Computed values

* MgNiAl6V6O32As2 (#146): r2SCAN+rVV10 formation energy -2.43 eV per atom
* yttrium copper aluminum germanide (YCuAl4Ge2) (#166): vdW-DF formation energy -0.37 eV per atom
* AgAsF4 (#123): DFT-HSE06 formation energy -1.55 eV per atom
* molybdenum phosphide (Mo5P3) (#140): r2SCAN+rVV10 formation energy -0.38 eV per atom
* lanthanum lutetium aluminum oxide (La2LuAlO6) (#14): DFT-PBEsol formation energy -3.43 eV per atom
* Ag5FCl4 (#139): DFT-r2SCAN formation energy -0.69 eV per atom
* HfAsTe (Immm): DFT-r2SCAN formation energy -0.90 eV per atom
* cesium actinium neptunium oxide (Cs2AcNp3O12) (#12): DFT-r2SCAN formation energy -2.98 eV per atom
* Pt4Sc2SiGe (#38): rVV10 (remark: doubtful: it includes the strain energy of another functional's geometry) formation energy -0.97 eV per atom
* Ga4PN2Sb (R3m): DFT-PBEsol formation energy -0.14 eV per atom
* Laves phase Bi2Cs (#227): BLYP formation energy -0.25 eV per atom
* Tl3HgRu4O14 (R-3m): DFT-r2SCAN formation energy -1.00 eV per atom
* Ga2AlAsS3 (Cm): DFT-PBEsol formation energy -0.67 eV per atom
* AcMgHgH (P4/nmm): DFT-r2SCAN formation energy -0.54 eV per atom
* Hg2Mn2SeTe3 (#8): DFT-r2SCAN formation energy -0.41 eV per atom
* C8H9NO4S (#2): r2SCAN+rVV10 formation energy -0.39 eV per atom
* rubidium neptunium fluoride (Rb3NpF6) (#14): r2SCAN+U formation energy -3.39 eV per atom
* rubidium indium plutonium chloride (Rb2InPuCl6) (#14): r2SCAN+rVV10 formation energy -2.12 eV per atom
* Bi5Sb3C6H12Te10Cl4 (#1): rev-vdW-DF2 formation energy -0.28 eV per atom
* ordered Mg0.75Hg0.25O (#65): SevenNet-0 (machine-learned potential) formation energy -2.00 eV per atom
* intermetallic Rh2HfSn (#194): DFT-r2SCAN formation energy -0.73 eV per atom
* Mn2Ta Laves phase: DFT-r2SCAN formation energy -0.10 eV per atom; vs experiment: formation enthalpy = -43.51 kJ/mol (C14 Laves, MgZn2-type, high-temperature direct synthesis calorimetry)
* Y2Fe5Ni3B2 (P6mm): DFT-r2SCAN formation energy -0.29 eV per atom
* Ta4SiTe4 (#55): r2SCAN+rVV10 formation energy -0.57 eV per atom